Computed values

formula	symmetry	case	method	remark	result	experiment
K2NaMnBr5	Cmc21	-	DFT-HSE06	-	calculated band gap 4.77 eV	-
Ti4MnAl3	P4/mmm	-	DFT-r2SCAN	-	site-averaged Mn spin moment (incl. induced contributions) 0.24 μ_B	-
Li6TaBiO8	Fmm2	-	DFT (LDA)	doubtful: it includes the strain energy of another functional's geometry	energy of mixing ΔE_mix (reference states: Li3BiO4 and Li3TaO4, both in space group I-43m) 4.057 meV atom⁻¹	-
orthorhombic LaGaO3	-	-	HSEsol	-	calculated smallest direct gap 5.75 eV; calculated band gap with SOC 5.66 eV; density 7.42 g/cm³; energy above the convex hull of competing phases -21 meV atom⁻¹	band gap 4.4 eV, density 7.208 g/cm³ (perovskite, from unit-cell volume)
Mo2SbAs3O12	Pm	-	strained cells' stresses (r²SCAN)	-	longitudinal elastic stiffness given to AMSET 90 GPa	-
CaF2(111) (fluorite structure)/K(110) interface	-	-	r²SCAN+rVV10	this method failed a lab check: a work of adhesion's change between two substrates	work of separation 0.16 J m-2; work of adhesion (capped at twice the metal surface energy) 0.16 J m-2; contact angle θ 77 °	-
Li2MnF4	P4322	-	r²SCAN+U	-	volume per atom 10.9 A^3/atom	-
SrVF6	R-3m	AFM, alternating (0001) planes	DFT-PBEsol	-	net magnetic moment μ 0.00 Bohr magnetons per atom	-